Calculated properties

Q: What does DFT (r2SCAN) give for Pt3BaGeP (Cmcm, no. 63)?
A: The small-sphere absorption in water over the 400–700 nm range is 15 μm²/μm³ and the small-sphere absorption in water over the 700–1350 nm range is 5.6 μm²/μm³.

Q: What does optB88-vdW give for a sheet of Sr2TeBr2 (R-3m, no. 166) (1 layer thick)?
A: The cleaving energy is 0.22 J/m2.

Q: What does r2SCAN+D3(BJ) give for TiHf2Se4S2 (C2/m, no. 12)?
A: The density ρ is 6.221 g/cc, the average nearest-neighbor distance ⟨d_NN⟩ is 2.536 Å, the cell parameter a is 13.53 Å, the length of lattice vector b is 3.647 Å, the c-axis length is 8.887 Å and the cell angle beta (conventional cell) is 107.2 °.

Task: estimate the hybrid DFT (HSE06) result for WLi3F7 (R3m, no. 160).
Answer: max abs(m) in W atomic spheres 0.95 μ_B

Task: estimate the DFT (r2SCAN) result for Ga2AuRh4Mn (P4/mmm, no. 123).
Answer: 450 nm reflectance 52 %, 550 nm reflectance 53 %, 633 nm reflectance 53 % and 650 nm reflectance 53 %

Task: estimate the DFT (r2SCAN) result for the (110) surface plane of Sr2ZnPBi (Cmc2_1, no. 36) (8.5 Å thick layer).
Answer: average nearest-neighbor distance ⟨d_NN⟩ 2.652 Å, film thickness (nucleus to nucleus) 8.280 Å and shortest nearest-neighbor distance 2.327 Å

Task: estimate the r2SCAN with HSE06 band edges result for a V_Cu center in Cu3AgO2 (R-3m, no. 166) (growth conditions giving the lowest defect formation energy).
Answer: formation energy at the VBM for charge state 0 1.81 eV and formation energy at the VBM for charge state -1 1.93 eV

Task: estimate the DFT (r2SCAN) result for the (11-20) surface plane of Ni3Si4 (R-3m, no. 166) (5.4 Å thick layer).
Answer: surface energy γ 1.73 J/m2

Task: estimate the HSE06 + spin-orbit coupling result for MgSe0.0625Te0.9375/Hg0.375Mg0.625Te on Hg0.6875Zn0.3125Te(001).
Answer: E_c(Hg0.375Mg0.625Te) - E_c(MgSe0.0625Te0.9375) -0.920 eV, E_v(MgSe0.0625Te0.9375) - E_v(Hg0.375Mg0.625Te) -0.553 eV, computed bandgap of MgSe0.0625Te0.9375 2.92 eV and computed bandgap of Hg0.375Mg0.625Te 1.45 eV

Q: What does DFT (r2SCAN) give for InS (R3m)?
A: The r2SCAN band gap without spin-orbit coupling is 1.24 eV.
In experiments on InS (orthorhombic, Pnnm), the band gap is 2.11 eV (single crystal, 10 K, optical absorption).

Task: estimate the DFT (PBEsol) result for an Au_Cd center in cadmium cyanamide (R-3m, no. 166) (on 1 of 8 sublattice sites) (remark: doubtful: the moment doesn't fit the electron count, so bands are partly filled on this k-mesh).
Answer: net magnetic moment of the simulation cell (spin only) 0.875 μ_B and largest local spin magnetic moment μ_spin 0.329 μ_B

Q: What does DFT (r2SCAN) give for Pb2ZrTiO6 (Cm)?
A: The static dielectric constant ε_0 is 89.0.
When PbZr0.5Ti0.5O3 (alloy, P4mm) is measured, the static permittivity is 641 (298 K, capacitance bridge).

Task: estimate the DFT (r2SCAN) result for ScPt2Ga7 (I4/mmm).
Answer: bulk modulus 109 GPa

Task: estimate the hybrid DFT (HSE06) result for lead metatantalate (P4/mmm, no. 123) ([001] axis strained uniaxially by +1.5%).
Answer: computed direct band gap 3.738 eV

Q: What does DFT (r2SCAN) give for BaMgZnGa2 (F222)?
A: The formation energy per atom is -0.38 eV/atom.

Q: What does DFT (r2SCAN) give for Al4GaZn3Ca2 (P-4m2, no. 115) (remark: metallic, and in good metals electrons carry most of the heat)?
A: The bulk modulus divided by modulus of rigidity is 1.69, the speed of sound (longitudinal) is 5.49 km/s, the transverse speed of sound is 3.16 km/s, the average sound velocity is 3.51 km/s, the θ_D is 389 K and the glass limit of κ_lat is 0.91 W/m·K.